First-principles data

* rhombohedral rubidium hexafluoridobromate(V) (space group R-3): r2SCAN meta-GGA highest Γ-point phonon frequency without LO–TO splitting 560 1/cm, strongest Raman mode frequency 428 1/cm, scattering efficiency S of the strongest band at Raman shifts above 50 cm⁻¹ 185.1 10⁻⁹ per cm and steradian, total Raman efficiency S<sub>tot</sub> for shifts above 50 cm⁻¹ without LO lines 457.8 10⁻⁹ per cm and steradian, area fraction of the most intense Raman band among all bands above 50 cm⁻¹ (excluding longitudinal modes) 40 % [experiment: highest zone-centre phonon = 564 cm⁻¹ (powder, Raman spectroscopy at room temperature)]
* rhombohedral Rb<sub>2</sub>Sr(TeO<sub>3</sub>)<sub>2</sub> (space group R-3): r2SCAN meta-GGA highest Γ-point phonon frequency without LO–TO splitting 759 1/cm, frequency ω of the phonon with the highest infrared intensity 706 1/cm, ratio of strongest-line to total infrared intensity (I<sub>max</sub>/I<sub>tot</sub>) 61 %, maximum IR mode intensity 2426 km/mol per formula unit, summed intensity of all IR-active modes per unit volume 17.75 km/mol per Å³
* YBi2O4Br (space group P4/mmm): r2SCAN meta-GGA highest Γ-point phonon frequency without LO–TO splitting 543 1/cm, strongest Raman mode frequency 58 1/cm, scattering efficiency S of the strongest band at Raman shifts above 50 cm⁻¹ 313.1 10⁻⁹ per cm and steradian, total Raman efficiency S<sub>tot</sub> for shifts above 50 cm⁻¹ without LO lines 887.0 10⁻⁹ per cm and steradian, area fraction of the most intense Raman band among all bands above 50 cm⁻¹ (excluding longitudinal modes) 35 %
* orthorhombic Cs<sub>2</sub>KAuO (space group Cmcm): r²SCAN+rVV10 highest Γ-point phonon frequency without LO–TO splitting 364 1/cm, strongest Raman mode frequency 174 1/cm, scattering efficiency S of the strongest band at Raman shifts above 50 cm⁻¹ 1370.9 10⁻⁹ per cm and steradian, total Raman efficiency S<sub>tot</sub> for shifts above 50 cm⁻¹ without LO lines 2530.0 10⁻⁹ per cm and steradian, area of the dominant Raman line normalised to that of the whole spectrum 54 %
* tetragonal strontium disulfide (space group I4/mcm): r²SCAN+D3 highest Γ-point phonon frequency without LO–TO splitting 491 1/cm, strongest Raman mode frequency 478 1/cm, scattering efficiency S of the strongest band at Raman shifts above 50 cm⁻¹ 1135.3 10⁻⁹ per cm and steradian, area fraction of the most intense Raman band among all bands above 50 cm⁻¹ (excluding longitudinal modes) 64 %, total Raman efficiency S<sub>tot</sub> for shifts above 50 cm⁻¹ without LO lines 1777.7 10⁻⁹ per cm and steradian [experiment: SrS2 (C2/c): highest zone-centre phonon = 474 cm⁻¹ (nanostructure, Raman)]
* CaReH8 (space group Imm2): r2SCAN meta-GGA highest Γ-point phonon frequency without LO–TO splitting 2109 1/cm, min. optical phonon freq. -779 1/cm
* alpha-diboron trioxide: r2SCAN meta-GGA highest Γ-point phonon frequency without LO–TO splitting 1476 1/cm, scattering efficiency S of the strongest band at Raman shifts above 50 cm⁻¹ 18.4 10⁻⁹ per cm and steradian, total Raman efficiency S<sub>tot</sub> for shifts above 50 cm⁻¹ without LO lines 95.9 10⁻⁹ per cm and steradian, area fraction of the most intense Raman band among all bands above 50 cm⁻¹ (excluding longitudinal modes) 19 %
* Li4BaCu2 (space group P4/mmm): r2SCAN meta-GGA highest Γ-point phonon frequency without LO–TO splitting 428 1/cm, min. optical phonon freq. 4 1/cm, in-phase vibration frequency of Ba and its periodic replicas 37 1/cm
* Li4TiAl2 (space group I4/mmm): r2SCAN meta-GGA highest Γ-point phonon frequency without LO–TO splitting 370 1/cm, min. optical phonon freq. 114 1/cm, r.m.s. frequency √⟨ω²⟩ of the vibrational modes 228 1/cm
* MgGe2O4 (space group P2/m): r2SCAN meta-GGA highest Γ-point phonon frequency without LO–TO splitting 873 1/cm, Raman scattering efficiency of the strongest peak in the 120–400 cm⁻¹ range 207.8 10⁻⁹ per cm and steradian, differential Raman cross-section per unit volume summed over all non-LO lines between 120 and 400 cm⁻¹ 480.4 10⁻⁹ per cm and steradian, area of the dominant Raman band in the 120–400 cm⁻¹ window normalised to the whole-spectrum area 24 %